compound, symmetry, case, functional, result, measured
Tl2HfF6, P-3m1, -, r2SCAN meta-GGA, average atomic basin volume of thallium from Bader analysis 27.6 Å³; average atomic basin volume of hafnium from Bader analysis 9.7 Å³; average atomic basin volume of fluorine from Bader analysis 15.0 Å³, -
cubic LaP (100)/orthorhombic PbZrO3 (001) interface, -, -, r2SCAN+rVV10 with HSE06 band edges, valence-band offset (LaP minus PbZrO3) 2.93 eV; conduction-band offset (LaP minus PbZrO3) -0.53 eV, -
CCl3F3Si, C2/m, -, rVV10, average volume per atom 20.2 Å³/atom, volume 21.24 Å³/atom (diffraction)
YHfNi2Al4, Amm2, -, r2SCAN meta-GGA, average Bader charge of Y 1.56 e; average Bader charge of Hf 1.32 e; average Bader charge of Ni -3.12 e; average Bader charge of Al 0.84 e, -
Sn4Se3SC4N4F4, Pm, -, r2SCAN+rVV10, electron effective mass m* 1.65 m0, -
BaCu2GeSe4, P3121, -, r2SCAN+rVV10, hole effective mass in the ab plane 0.70 m0; hole effective mass along c 2.2 m0, -
Cr3Pd, Pm-3n, -, DFT-LDA, ΔE_f 0.19 eV per atom, -
LiLa2CuO2Se2, P-4m2, -, PBEsol+D3(BJ), ΔE_f -2.34 eV per atom, -
TaPd9Ga2, I4/mmm, "I4/mmm ordered phase, 56% dissimilar pairs", DFT (PBEsol), average volume per atom 14.6 Å³/atom, -
Ti3NbP5, C2/c, -, r2SCAN+rVV10, ΔE_f -0.98 eV per atom, -
Y4AuCSb, Cmcm, -, r2SCAN meta-GGA, ΔE_f -0.83 eV per atom, -
GeSi7O16, P3121, -, r2SCAN meta-GGA, low-frequency dielectric constant 4.7, -
Ba10Bi4O3, I4/mmm, -, r2SCAN+rVV10, stiffness coefficient c11 72.7 GPa; stiffness coefficient c12 24.6 GPa; stiffness coefficient c13 25.6 GPa; stiffness coefficient c33 58.2 GPa; stiffness coefficient c44 19.2 GPa; stiffness coefficient c66 23.3 GPa, -
MnSiTe3, Cc, -, r2SCAN meta-GGA, minimum swap energy ΔE_swap over pairs of unlike atoms 1.05 eV, -
Rb3Ce2YTe6, C2/m, absolute temperature 600 K, r2SCAN+rVV10, ω at 50% κ_ph accumulation 42 cm^-1; ω at 90% κ_ph accumulation 80 cm^-1, -
MnPt5Zn6, Cmmm, -, r2SCAN meta-GGA, principal EFG component V_zz at the Mn site 6.08 ×10²¹ V/m²; EFG asymmetry parameter η at the Mn site 0.04; absolute value of the nuclear quadrupole coupling constant of manganese 48.5 MHz; highest-frequency Mn NQR line 14.5 MHz, -